How well do first-principles methods describe Cr3Si-type Mo3Si?

### Heat capacity at 300 K
| source | value | notes |
|---|---|---|
| DFT-PBEsol | 91.56 J/(K mol Mo3Si) | calculated |
| PET-OMAD-S (machine-learned potential) | 89.92 J/(K mol Mo3Si) | calculated |
| DFT (r2SCAN) | 91.6 J/(K mol Mo3Si) | calculated |
| r²SCAN, quasi-harmonic to first order, at constant pressure, with the electrons' part, if any | 91.6 J/(K mol Mo3Si) | calculated |
| experiment | 93.1 J/(mol K) | heat capacity, single crystal, 298 K |
| experiment | 22.23 cal/(mol K) | heat capacity, 298 K |

### Young's modulus
| source | value | notes |
|---|---|---|
| OFR2 | 354 GPa | calculated |
| HSEsol | 399 GPa | calculated |
| MS2 | 359 GPa | calculated |
| DFT (r2SCAN) | 358 GPa | calculated |
| revPBE+D3 | 384 GPa | calculated |
| vdW-DF3-opt2 | 338 GPa | calculated |
| DFT-PBE | 330 GPa | calculated |
| hybrid DFT (HSE06) | 380.1 GPa | calculated |
| DFT-PBEsol | 356.5 GPa | calculated |
| r²SCAN0 | 402 GPa | calculated |
| PET-OMAD-S (machine-learned potential) | 346.5 GPa | calculated |
| PW91 | 323.9 GPa | calculated |
| DFT (LDA) | 363 GPa | calculated |
| r²SCAN+D4 | 365 GPa | calculated |
| experiment | 304.11 GPa | - |
| experiment | 294.2 GPa | 293 K |
| experiment | 295 GPa | A15 |

### Band gap
| source | value | notes |
|---|---|---|
| DFT-PBEsol | 0.00 eV | calculated |
| MS2 | 0.00 eV | calculated |
| DFT-PBE | 0.00 eV | calculated |
| HISS | 0.00 eV | calculated |
| LAK | 0.00 eV | calculated |
| HSE12s+SOC | 0.00 eV | calculated |
| PBE+rVV10L | 0.00 eV | calculated |
| hybrid DFT (HSE06) | 0.00 eV | calculated |
| AM05 | 0.00 eV | calculated |
| SCAN | 0.00 eV | calculated |
| BEEF-vdW | 0.00 eV | calculated |
| mBEEF | 0.00 eV | calculated |
| DFT (LDA) | 0.00 eV | calculated |
| DFT (r2SCAN) | 0.00 eV | calculated |
| experiment | 0 eV | a metal, no gap |

### Thermal expansion at 300 K
| source | value | notes |
|---|---|---|
| r²SCAN, quasi-harmonic to first order | 5.8 10⁻⁶/K | calculated |
| DFT-PBEsol | 5.738 10⁻⁶/K | calculated |
| DFT (r2SCAN) | 5.8 10⁻⁶/K | calculated |
| PET-OMAD-S (machine-learned potential) | 5.587 10⁻⁶/K | calculated |
| experiment | 7.11 10⁻⁶/K | cubic |
| experiment | 6.6 10⁻⁶/K | cubic, single crystal, 293 to 1073 K |
| experiment | 6.98 10⁻⁶/K | A15, 298 to 1273 K |

### Volume
| source | value | notes |
|---|---|---|
| LAK | 15.07 Å³/atom | calculated |
| hybrid DFT (HSE06) | 14.34 Å³/atom | calculated |
| DFT-PBEsol | 14.36 Å³/atom | calculated |
| PET-OMat-S (machine-learned potential) | 14.74 Å³/atom | calculated |
| MACE-MPA-0 (machine-learned potential) | 14.94 Å³/atom | calculated |
| DFT (r2SCAN) | 14.57 Å³/atom | calculated |
| DFT (LDA) | 14.11 Å³/atom | calculated |
| vdW-DF3-opt2 | 14.58 Å³/atom | calculated |
| revPBE | 14.9 Å³/atom | calculated |
| DFT-PBE | 14.76 Å³/atom | calculated |
| CHGNet 0.3.0 (machine-learned potential) | 14.95 Å³/atom | calculated |
| r²SCAN+D4 | 14.47 Å³/atom | calculated |
| HSE12s+SOC | 14.28 Å³/atom | calculated |
| PBE0 | 14.3 Å³/atom | calculated |
| experiment | 14.61 Å³/atom | diffraction |
| experiment | 14.58 Å³/atom | diffraction |